First-principles data

Within r2SCAN + spin-orbit coupling, electrons in O6Pb4Ti in Cc, no. 9 is found to have a Seebeck coefficient at 300 K (doping 1e+18 per cm³) of -570 μV/K, a Seebeck coefficient at 300 K (doping 1e+19 per cm³) of -373 μV/K and a Seebeck coefficient at 300 K (doping 1e+20 per cm³) of -183 μV/K. The (001) face of Hf2Hg in I4/mmm, no. 139 (terminated by a half-occupied layer of Hg over Hf) was studied in r²SCAN, where its outer atoms move out from slab middle (Hg) equals -0.01 Å. Mn3NbO6 in C2/c, no. 15 was studied in r²SCAN, where its density equals 5.10 g/cm³, its cohesive energy equals 5.62 eV/atom and its states at Fermi level equals 0.323 per eV per atom. AgCo2F8Zn in Cmmm, no. 65 was studied in r2SCAN+U, where its Curie Weiss temperature equals -45 K. Ag3Y5 in P4/mmm, no. 123 was studied in r²SCAN, where its electrons outside the atoms per formula unit equals 0.42. C20H14BN in P21, no. 4 was studied in r2SCAN+rVV10, where its field gradient Vzz (B) equals 3.03 ×10²¹ V/m², its field gradient's asymmetry (B) equals 0.59, its quadrupole coupling size (B) equals 2.98 MHz, its highest NQR line (B) equals 1.57 MHz, its field gradient Vzz (N) equals 4.36 ×10²¹ V/m² and its field gradient's asymmetry (N) equals 0.34. Within PBEsol, AuFe2Zr3 in P4/mmm, no. 123 is found to have a formation energy of -0.3 eV/atom. Within r2SCAN with HSE06 band edges, a Sm dopant on a Mg site in Mg3O6W in R-3, no. 148 (remark: further charges may be stable) is found to have a unpaired electrons outside 4f shells (charge +1) of 0.00 and a unpaired electrons outside 4f shells (charge 0) of 1. Within r²SCAN, Lu2MoO6 in P321, no. 150 is found to have a formation energy of -3.1 eV/atom. Within r2SCAN+rVV10, non-crystalline Hf24.3La15.5O36.7N23.5 (remark: a learned potential made the glass) is found to have a density of 8.24 g/cm³. Within r²SCAN, CoGa2Pd in P4/mmm, no. 123 is found to have a field gradient Vzz (Co) of 0.27 ×10²¹ V/m², a field gradient's asymmetry (Co) of 0.00, a quadrupole coupling size (Co) of 2.76 MHz, a highest NQR line (Co) of 0.591 MHz, a field gradient Vzz (Pd) of -0.46 ×10²¹ V/m² and a field gradient's asymmetry (Pd) of 0.00. Within r²SCAN, BaSrGa2Al2 in P4mm is found to have a formation energy of -0.5 eV/atom. Ca2CoIr2 in Immm was studied in r2SCAN + spin-orbit coupling, where its orbital moments (spins along c, Co) equals 0.082 μB. Li2CdSiS2Se2 in Fmm2 was studied in HSE06, where its computed band gap equals 3.0 eV. Within r2SCAN+rVV10, Cs5I4N2 in P2/m, no. 10 is found to have an electrons per atom (filled shells, Cs 5p) of 6.0, a band centre from the valence band top (filled shells, Cs 5p) of -10.59 eV, an electrons per atom (filled shells, N 2p) of 3.4, a band centre from the valence band top (filled shells, N 2p) of -7.04 eV, an electrons per atom (filled shells, I 5p) of 5.7 and a band centre from the valence band top (filled shells, I 5p) of -4.05 eV. C14 Cr2Ti in P63/mmc, no. 194 (ε_biax = -2% in the (0001) plane) was studied in PET-OMat-S (machine-learned potential), where its volume equals 13 Å³/atom. When unstrained Cr2Ti (P63/mmc) is measured, the volume is 14.05 Å³/atom (diffraction).